First-principles data

r²SCAN+rVV10 run on Ba₂I₃Br (C2/m, #12) finished: highest phonon frequency = 138 cm-1, highest longitudinal phonon frequency at gamma = 138 cm-1, mean phonon frequency = 74 cm-1, Debye temperature of the mean phonon frequency = 142 K, widest phonon gap = 0 cm-1, zero point energy = 13.8 meV/atom
rev-vdW-DF2 run on Hf₂SSe₃ (P3m1, #156), neutral selenium-on-sulfur antisite, 24-atom host supercell finished: theoretical widest gap near the Fermi level = 0.268 eV, theoretical gap between filled and empty levels = 0.268 eV; vs measured: undoped Hf2SSe3 (alloy, P-3m1): band gap 1.35 eV (300 K, optical absorption edge)
r²SCAN with HSE06 band edges run on alpha-quartz-type GaAsO4 (P3121), Cr on Ga's site, in the growth that favours it most finished: formation energy with Fermi level at valence band top (charge -3) = 17.17 eV
r²SCAN + SOC run on Zr₆CrBi₂ (P6̄2m, #189) finished: orbital moments (spins along a, Cr) = -0.038 μB
r2SCAN run on La₂IrGa₂ (C2/m, #12) finished: colour CIELAB (L*) = 77, colour CIELAB (a*) = 0.00, colour CIELAB (b*) = -1, colour CIELAB (C*) = 1
r²SCAN+rVV10 run on Zr₃Sn (P6₃/mmc, #194) finished: volume = 22.1 Å³/atom; vs measured: Zr3Sn (Pm-3n): volume 22.31 Å³/atom (diffraction)
r²SCAN+rVV10 run on CsCuCl₃ (P6₁22, #178) finished: bulk modulus = 19 GPa; vs measured: bulk modulus 17 GPa (distorted hexagonal perovskite, 300 K, synchrotron powder XRD in diamond anvil cell)
r²SCAN+U shifted to the HSE06 gap run on YCrIrO₆ (P3̄1c, #163) finished: theoretical onset above band gap = 0.24 eV, onset of direct absorption at 10 per μm = 1.65 eV, direct absorption at 589 nm = 35 per μm, efficiency of an ideal solar cell 0.5 μm thick by direct absorption = 24.9 %
r2SCAN run on WCrMn (Imma) finished: elastic constant (C11) = 428 GPa, elastic constant (C12) = 138 GPa, elastic constant (C13) = 178 GPa, elastic constant (C22) = 399 GPa, elastic constant (C23) = 149 GPa, elastic constant (C33) = 347 GPa
r²SCAN+rVV10 run on B₀.₅₂₂N₀.₄₇₈:H glass (8 at.% H, ρ = 2.924 g/cm³) (remark: a learned potential made the glass) finished: pressure = 8.8 GPa
r²SCAN+D3(BJ) run on In2Ga6Se7S (P3m1) finished: lowest optical phonon at the zone centre (negative if imaginary) = 11.47 cm⁻¹
r2SCAN run on LaMg₅Ga₂ (Immm, #71) finished: mean Bader charge (La) = 1.35 e, mean Bader charge (Mg) = 1.11 e, mean Bader charge (Ga) = -3.38 e